Simulation summary

Task: estimate the r2SCAN with HSE06 band edges result for Cl replacing O (Cl_O) in Y₃BiO₇ (#2) (2i site at (0.07, 0.65, 0.62)) (remark: further charges may be stable).
Answer: ZPL (h⁺ capture at q = -1) 1.80 eV, lattice relaxation energy for hole capture by the -1 charge state 0.72 eV, ⟨ħω⟩ (h⁺ capture, initial q = -1) 48 meV, lower bound on the Huang–Rhys factor S for hole capture in charge state -1 14.9, classical hole capture barrier (q = -1) 0.41 eV and luminescence band maximum for radiative capture of a hole by the defect with charge -1 1.08 eV

Q: What does vdW-DF3-opt2 give for BS (Fmm2) (remark: without LO-TO splitting)?
A: The highest optical phonon frequency at Γ is 999 1/cm.
Measurements on BS (rhombohedral, gamma-GaS type, R-3m) find a highest zone-centre phonon of 1047 cm⁻¹ (powder, 300 K, Raman spectroscopy).

Q: What does PBEsol give for spinel ZnCr2S4 (Fd-3m) (remark: in its own antiferromagnetic order)?
A: The net magnetization is 0.0 Bohr magnetons per atom.
As measured, it has a saturation moment per atom of 0.8571 μB (single crystal, in a saturating field, 1.5 K, pulsed-field magnetisation).

Task: estimate the r2SCAN+rVV10 result for amorphous B₄₂Si₃₀N₂₁H₇ (density 2.657 g/cm³) (remark: a learned potential made the glass; this method failed its lab check; its conductivities tend to be low).
Answer: 600 K thermal conductivity by the Allen-Feldman (AF) method 1.27 W/mK

Q: What does Meep, on r2SCAN give for Sr₂Ga₇Ge (#115)?
A: The extinction ratio of the wire grid at 193 nm is 7.8 dB and the wire-grid transmission for the passed polarisation at 193 nm is 27 %.

Task: estimate the r2SCAN result for the (112) surface of TaW2B (I41/amd).
Answer: vacuum work function 4.8 eV

Q: What does r2SCAN+rVV10 give for the (01-14) surface of Ca3Sn2GeTe6 (P-3m1)?
A: The surface ionization energy is 4.4 eV.

Q: What does r2SCAN give for Sr₈Ca₂Ag (#71)?
A: The Drude plasma frequency is 1.58 eV, the vF,rms is 2.55 ×10⁵ m/s, the resistivity–mean free path product (ρλ) is 56.6 ×10⁻¹⁶ Ω m², the lowest plasma frequency ωp is 1.15 eV, the maximum plasma energy ħω_p is 1.92 eV and the resistivity scaling figure of merit ρλ for the best axis is 41.0 ×10⁻¹⁶ Ω m².

Q: What does r2SCAN give for LaMg₂Ga₆ (#191)?
A: The worst-axis resistivity scaling figure of merit ρ0 × λ is 34.3 ×10⁻¹⁶ Ω m².

Q: What does r2SCAN+rVV10 give for MgZnSe2 (Cm)?
A: The average QTAIM atomic volume of Mg is 6.7 Å3, the average QTAIM atomic volume of Zn is 14.8 Å3 and the average QTAIM atomic volume of Se is 37.7 Å3.

Q: What does PBEsol give for LuSbSe (#139) (using the ScSbSe cell parameters)?
A: The ⟨dNN⟩ is 2.782 Å and the mean Lu-site bond distance (CN = 9) is 3.018 Å.

Task: estimate the HSE06 result for Lu replacing La (Lu_La) in orthorhombic LaYO₃ (substitution level 1/8).
Answer: calculated width of the largest electronic gap close to EF 6.309 eV and calculated HOMO-LUMO gap 6.309 eV

Q: What does HSE06 give for CsCO₂N₆ (#14)?
A: The calculated energy gap is 4.5 eV.

Task: estimate the PBEsol result for MoZr₂TiN₄ (#25) (remark: without LO-TO splitting).
Answer: highest optical phonon frequency at Γ 580 1/cm

Q: What does DD-RSH-CAM give for BeCd₂ZnS₄ (#160) (+1.2% uniaxial strain parallel to [112̄0])?
A: The calculated direct band gap is 3.114 eV.

Task: estimate the r2SCAN result for Y4GaCSb (Cmcm).
Answer: Drude plasma frequency 1.31 eV, vF,rms 3.80 ×10⁵ m/s, resistivity–mean free path product (ρλ) 115 ×10⁻¹⁶ Ω m², lowest plasma frequency ωp 1.09 eV, maximum plasma energy ħω_p 1.63 eV and resistivity scaling figure of merit ρλ for the best axis 84.0 ×10⁻¹⁶ Ω m²

Q: What does r2SCAN give for MgTiNiZn (#216)?
A: The imaginary dielectric function ε2 (interband only) at 3 eV is 14 and the imaginary dielectric function ε2 (interband only) at 5 eV is 7.0.

Task: estimate the r2SCAN result for Cu2Al6O5(BO3)4 (Cm) (at 300 K).
Answer: cubic-to-harmonic force ratio in percent at classical thermal displacements 12, four-phonon percentage of the total scattering rate of heat-carrying phonons 12 and percentage contribution of tunneling to thermal conductivity 22

Q: What does r2SCAN0 give for AlO(OH) (Pmn21)?
A: The rigidity modulus μ of the isotropic aggregate is 153 GPa, the orientation-averaged Young's modulus is 359 GPa, the ν_iso is 0.169, the C11 is 462 GPa, the C12 is 77.0 GPa and the C13 is 111 GPa.
Experimentally, it has a shear modulus of 145.2 GPa (single crystal, Brillouin scattering).

Q: What does SCAN+rVV10 give for Sn₂Pb₇Si (#8) (P = 2 GPa)?
A: The average DOS within approximately ±0.2 eV of the Fermi level is 0.170 states/eV per atom.

Q: What does r2SCAN+D3(BJ) give for PtNb₂S₆ (#12) (ε_biax = -1.2% in the (001) plane)?
A: The average DOS within approximately ±0.2 eV of the Fermi level is 0.142 states/eV per atom, the ΔE vs. the undeformed cell is 2.538 meV/atom and the direction-averaged in-plane stress σip (positive for tension) is -1.623 GPa.

Q: What does r2SCAN give for Y₂TiN₃ (#194)?
A: The elastic shear modulus is 111 GPa and the modulus of elasticity in tension is 280 GPa.

Q: What does PBEsol+DMFT at 600 K with a fixed double counting, paramagnetic give for Co7Pt2B (Cmcm) (double counting: fixed, bands: pbesol, kelvin: 600)?
A: The charge gap of the paramagnetic DMFT solution is 0.0 eV, the DMFT mass enhancement 1/Z is 2.79, the linear specific-heat coefficient γ (DMFT, per f.u.) is 220.7 mJ/(mol K²), the largest long-lived local moment along one axis in paramagnetic DMFT is 1.11 Bohr magnetons and the largest single-axis instantaneous local moment from dynamical mean-field theory is 1.72 Bohr magnetons.

Task: estimate the r2SCAN result for chalcopyrite AgAlS₂.
Answer: one-dimensional r.m.s. amplitude of vibration of silver atoms at 0 K 0.055 Å, one-dimensional r.m.s. amplitude of vibration of aluminum atoms at 0 K 0.052 Å and one-dimensional r.m.s. amplitude of vibration of sulfur atoms at 0 K 0.053 Å

Q: What does r2SCAN+rVV10 give for electron self-trapping in Rb₂SrThS₄ (#10) (remark: no self-trapped carrier was found)?
A: The self-trapping energy is 0.00 eV.

Q: What does r2SCAN give for Mg2PtCu (I-4m2)?
A: The bandgap calculated with spin–orbit coupling (SOC) is 0.00 eV.

Q: What does HSE06 give for Fe₂Ti₃W(PO₄)₆ (#1)?
A: The calculated smallest valence-to-conduction band separation at the same k-point is 1.05 eV.

Task: estimate the r2SCAN result for KCoZrS3 (P21/m).
Answer: E(VB) − E(VB−1) in the spin channel of the valence-band maximum 0.41 eV

Task: estimate the r2SCAN result for the (0001) surface of Sc3PtAl3Ge2 (P-62m) (ending in Al3Ge2 over Sc3Pt and, on the other side, ending in Sc3Pt over Al3Ge2).
Answer: mean E_surf 1.85 J m⁻² and average isotropic surface stress (positive = tensile) 2.1 N/m

Task: estimate the r2SCAN+rVV10 result for Ga₂SnBi₂ (#139).
Answer: electric field gradient Vzz at Bi 15.7 ×10²¹ V/m², EFG asymmetry parameter η at the Bi site 0.00, magnitude of CQ(Bi) 160 MHz and Bi NQR frequency ν_NQR (highest line) 26.7 MHz

Q: What does r2SCAN give for Si4C3Ge (I-42m) (+0.5% uniaxial strain along [110])?
A: The wavenumber of the lowest-lying optical phonon at the Brillouin zone centre (negative if imaginary) is 225.8 1/cm.

Task: estimate the HSE06 with spin–orbit coupling result for hole transport in BiTeI (#156).
Answer: maximum S²σ/τ at 300 K for abs(S) ≥ 100 μV/K 3.5 ×10¹⁰ W/(m K² s) and maximum S²σ/τ at 600 K for abs(S) ≥ 100 μV/K 20 ×10¹⁰ W/(m K² s)